K4Si23 clathrate: calculated and measured properties

### Debye temperature
| source | value | notes |
|---|---|---|
| HSE06 hybrid DFT | 593 K | calculated |
| revTPSS | 569 K | calculated |
| DFT (PBE) | 557 K | calculated |
| rev-vdW-DF2 | 554 K | calculated |
| vdW-DF3-opt2 | 555 K | calculated |
| optB86b-vdW | 556 K | calculated |
| DFT (PBEsol) | 565 K | calculated |
| r2SCAN+D3 | 603 K | calculated |
| r2SCAN meta-GGA | 597 K | calculated |
| AM05 | 559 K | calculated |
| vdW-DF2 | 517 K | calculated |
| revPBE+D3 | 582 K | calculated |
| revPBE | 553 K | calculated |
| PBE0 | 577 K | calculated |
| lab | 577 K | type-I clathrate |

### Heat capacity at 300 K
| source | value | notes |
|---|---|---|
| r2SCAN, quasi-harmonic to first order, at constant pressure, with the electrons' part, if any | 588.6 J/(K mol K4Si23) | calculated |
| lab | 1159.6 J/(mol K) for K8Si46 | heat capacity, type-I clathrate, 298 K |

### Volume
| source | value | notes |
|---|---|---|
| r2SCAN+D3 | 19.9 Å³/atom | calculated |
| revTPSS | 20.01 Å³/atom | calculated |
| HSE06+D3 | 19.37 Å³/atom | calculated |
| BEEF-vdW | 20.46 Å³/atom | calculated |
| DFT (PBEsol) | 20.01 Å³/atom | calculated |
| optB86b-vdW | 20.25 Å³/atom | calculated |
| r2SCAN meta-GGA | 20.2 Å³/atom | calculated |
| PBE0 | 20.08 Å³/atom | calculated |
| HSE06 hybrid DFT | 20.13 Å³/atom | calculated |
| LAK | 20.28 Å³/atom | calculated |
| DFT-LDA | 19.58 Å³/atom | calculated |
| r2SCAN+rVV10 | 20.08 Å³/atom | calculated |
| AM05 | 19.99 Å³/atom | calculated |
| DFT (PBE) | 20.52 Å³/atom | calculated |
| lab | 20.24 Å³/atom | diffraction |

### Bulk modulus
| source | value | notes |
|---|---|---|
| r2SCAN meta-GGA | 80 GPa | calculated |
| lab | 86 GPa | clathrate, 298 K, XRD |

### Lattice constant a
| source | value | notes |
|---|---|---|
| DFT-LDA | 10.19 Å | calculated |
| optB86b-vdW | 10.3 Å | calculated |
| r2SCAN meta-GGA | 10.29 Å | calculated |
| DFT (PBEsol) | 10.26 Å | calculated |
| r2SCAN+D4 | 10.26 Å | calculated |
| HSEsol | 10.23 Å | calculated |
| MS2 | 10.25 Å | calculated |
| LAK | 10.31 Å | calculated |
| BEEF-vdW | 10.34 Å | calculated |
| revPBE | 10.4 Å | calculated |
| HSE06 hybrid DFT | 10.28 Å | calculated |
| PBE0 | 10.27 Å | calculated |
| HSE06+D3 | 10.15 Å | calculated |
| DFT (PBE) | 10.35 Å | calculated |
| lab | 10.3 Å | diffraction |
| lab | 10.275 Å | clathrate I |

### Density
| source | value | notes |
|---|---|---|
| r2SCAN meta-GGA | 2.44 g/cm³ | calculated |
| lab | 2.39 g/cm³ | single crystal, directly measured, not X-ray density |
| lab | 2.439 g/cm³ | single crystal, X-ray |